SrCuBiS3 (P21/m, no. 11) by PBEsol -> calculated lowest direct band-gap energy E_dir 0.975 eV
In2GaAlN4 (Imm2), +2% biaxial strain in the (001) plane, other dimensions held by mTASK -> calculated lowest direct band-gap energy E_dir 1.403 eV
Mg2CdZnSe4 (I-42m, no. 121) by revM06 -> calculated lowest direct band-gap energy E_dir 4.155 eV
Hf3GeO8 (Pmmm, no. 47) by HSE06 -> calculated lowest direct band-gap energy E_dir 3.298 eV
cubic ZrO2 (Fm-3m, no. 225) by r2SCAN -> calculated lowest direct band-gap energy E_dir 4.289 eV; vs experimental value: ZrO2 (monoclinic, P21/c): smallest direct gap = 5.3 eV (electron energy loss spectroscopy)
MoO3 (Cmcm, no. 63), -1% uniaxial strain along [100] by rev-vdW-DF2 (remark: doubtful: the gap is so narrow that the bands may be crossed or inverted) -> calculated lowest direct band-gap energy E_dir 0.926 eV; vs experimental value: MoO3 (orthorhombic alpha-MoO3, Pnma): smallest direct gap = 3.2 eV (nanostructure, diffuse reflectance spectroscopy)
Li3NbS3Te (R3m, no. 160), -1% biaxial strain in the (0001) plane by LDA+SOC -> calculated lowest direct band-gap energy E_dir 2.218 eV
Mg2Zn2S3Te (R3m, no. 160) by HSE06 -> calculated lowest direct band-gap energy E_dir 1.244 eV
In2GaAlP4 (P-4m2, no. 115) by LDA -> calculated lowest direct band-gap energy E_dir 1.306 eV
TlGaF6 (R-3, no. 148) by WC -> calculated lowest direct band-gap energy E_dir 2.792 eV
ordered KSe0.5S0.5 (P63mc, no. 186) by LDA -> calculated lowest direct band-gap energy E_dir 1.087 eV
ordered Ga0.2Al0.8As (I-4, no. 82) by HSE06 -> calculated lowest direct band-gap energy E_dir 2.565 eV
NaBaAgSnS4 (I-4, no. 82) by HSE06 -> calculated lowest direct band-gap energy E_dir 2.736 eV
BaHfIrAl (F-43m, no. 216) by HSE06 -> calculated lowest direct band-gap energy E_dir 1.173 eV, median energy of optical transitions 2.368 eV
ordered GaP0.5As0.5 (P21/m, no. 11) by HSE06 -> calculated lowest direct band-gap energy E_dir 1.129 eV; vs experimental value: GaP0.5As0.5 (alloy, F-43m): smallest direct gap = 2.04 eV (polycrystal, 1e+17 carriers per cm³, 300 K, electroreflectance)
ZnAl2SeTe3 (P1) by RS-DDH -> calculated lowest direct band-gap energy E_dir 2.563 eV